DFT results

Within r²SCAN, AuNiV3 (space group I4mm) is found to have a ρλ product along the least favorable axis of 35.6 ×10⁻¹⁶ Ω m².
Ni6Ca3Si2 (space group Im-3m) was studied in r²SCAN, where its ⟨q_Bader⟩(Ca) equals 1.26 e, its ⟨q_Bader⟩(Ni) equals -0.52 e and its ⟨q_Bader⟩(Si) equals -0.25 e.
TlCr2SnO8 (space group C2/m) was studied in r2SCAN+U, where its site-projected magnetic moment of Cr equals 0.43 Bohr magnetons.
Within r²SCAN, CuPt2Rh (space group P4/mmm) is found to have a DOS at EF with SOC of 0.85 per eV per atom and an E_coh with spin-orbit coupling of 4.94 eV atom⁻¹.
A neutral Ba monovacancy (v(Ba)) in V2TiBaO8 (space group P-3m1) (Ba-rich) was studied in r²SCAN, where its net moment change equals 0.0 Bohr magnetons.
TiCu2Ag2S4 (space group I-42m) was studied in PET-MAD-S 1.6 (machine-learned potential), where its G_VRH equals 20.63 GPa, its Young's modulus E in the Hill approximation equals 55.74 GPa, its single-crystal elastic constant C11 equals 100.6 GPa, its single-crystal elastic constant C12 equals 39.52 GPa, its single-crystal elastic constant C13 equals 48.17 GPa and its single-crystal elastic constant C33 equals 88.38 GPa.
An As-for-Sb substitution (As(Sb)) in PtFeTi2Sb2 (space group I-42d) (in the growth that favours it most) was studied in r2SCAN with HSE06 band edges, where its defect formation energy with EF halfway between the VBM and CBM equals 0.48 eV.
Within r2SCAN+rVV10, CdPuO8Te2 (space group C2/m) is found to have a magnitude of the spin contribution to the plutonium magnetic moment in the presence of SOC of 1.53 Bohr magnetons and a net spin moment with SOC of 1.89 μB per formula unit.
half-Heusler CdNaAs was studied in r²SCAN, where its volume per atom equals 23.4 Å³/atom. Experiment gives CdNaAs (Pnma) a volume of 22.71 Å³/atom (diffraction).
Au2PdSr6 (space group Pnnm) was studied in r²SCAN, where its electronic density of states at the Fermi level N(EF) equals 0.38 per eV per atom.
an I4/mcm Nb5Si3 (110)/Pm-3m FeNi3 (100) junction was studied in r2SCAN+rVV10, where its separation work equals 4.23 J m-2, its shortest nearest-neighbour distance across the interface equals 2.25 angstrom and its work function of the film minus that of the substrate equals -0.46 eV.
Within r2SCAN+rVV10 shifted to the HSE06 gap, ordered Mg0.25Cd0.75Te (space group Amm2) is found to have a static refractive index n(0) of 2.56, an electronic dielectric constant of 6.57, a refractive index at a wavelength of 589 nm of 2.91, a double refraction at long wavelengths of 0.004, a birefringence (λ = 589 nm) of 0.011 and a photon energy at which the direct absorption coefficient reaches 1 μm⁻¹ of 1.96 eV.
La2PtCu3Sn4 (space group P-4m2) was studied in r²SCAN, where its reflectance at a wavelength of 450 nm equals 47 %, its reflectance at a wavelength of 550 nm equals 54 %, its reflectance at a wavelength of 633 nm equals 55 % and its reflectance at a wavelength of 650 nm equals 54 %.
ordered Ga0.8Al0.2Sb (space group I-4) was studied in HISS, where its single-crystal elastic constant C13 equals 41.07 GPa, its single-crystal elastic constant C33 equals 96.14 GPa, its single-crystal elastic constant C44 equals 48.25 GPa, its Hill-averaged Poisson ratio equals 0.234, its empirical Vickers hardness estimate equals 5.815 GPa and its longitudinal sound speed in the polycrystalline material equals 4.557 km s⁻¹.
Dy3TaO7 (space group C2221) was studied in r²SCAN, where its single-crystal elastic constant C44 equals 109 GPa, its single-crystal elastic constant C55 equals 99.4 GPa and its single-crystal elastic constant C66 equals 80.1 GPa.
Within r²SCAN, rhombohedral LaFeO3 (space group R-3c) (+2.4% biaxial strain in the (0001) plane) is found to have a unit-cell parameter a of 5.746 angstrom, a lattice parameter c of 13.22 angstrom, a D_calc of 6.396 g/cm3, a nearest-neighbor distance averaged over all atoms of 2.118 angstrom, a d_min(Fe–first shell) of 2.041 angstrom and a d_max from Fe to its first coordination shell of 2.041 angstrom. When unstrained LaFeO3 (orthorhombic perovskite, Pbnm, Pnma) is measured, the density is 6.705 g/cm³ (powder, XRD Rietveld refinement).
Within r2SCAN with HSE06 band edges, a C-for-O substitution (C(O)) in AuAgO2 (space group P2_1/c) (remark: further charges may be stable) is found to have a (0/-) CTL above the VBM of 1.40 eV and a (0/-) CTL below the CBM of 0.41 eV.
Ta3B4 (space group Immm) was studied in PBEsol, where its minimum optical phonon frequency ω_min at the Γ point (imaginary modes negative) equals 143.2 cm⁻¹.
Within r2SCAN+U, K2Co(HPO3)2·2H2O (space group C2/m) is found to have a Pugh's ratio B/G of 3.46, a compressional wave velocity of 4.24 km s⁻¹, a vt of 1.94 km s⁻¹, an average sound velocity of 2.18 km s⁻¹, a TD of 287 K and a κph,min of 0.88 W m⁻¹ K⁻¹.
TaZr3Mg5 (space group Imm2) was studied in r2SCAN+rVV10 (remark: doubtful: it includes the strain energy of another functional's geometry), where its ΔHf equals 0.07 eV atom⁻¹.
Ta2NbB6 (space group P6/mmm) was studied in r²SCAN, where its 5d orbital population per Ta atom (occupied states) equals 3.9, its tantalum 5d band centre (filled states only, Fermi level at zero) equals -4.96 eV, its 4d orbital population per Nb atom (occupied states) equals 4.2, its niobium 4d band centre (filled states only, Fermi level at zero) equals -4.66 eV, its 2p orbital population per B atom (occupied states) equals 2.5 and its boron 2p band centre (filled states only, Fermi level at zero) equals -6.63 eV.
W3CaN6 (space group P6_3/mcm) was studied in r²SCAN, where its ΔHf equals -0.43 eV atom⁻¹.
In3Mg5 (space group Fmmm) was studied in r²SCAN, where its ε2 at 3 eV excluding the intraband (Drude) term equals 6.2 and its ε2 at 5 eV excluding the intraband (Drude) term equals 1.0.
SnIn12Mg6 (space group R-3m) was studied in r²SCAN, where its DOS at EF with SOC equals 0.45 per eV per atom.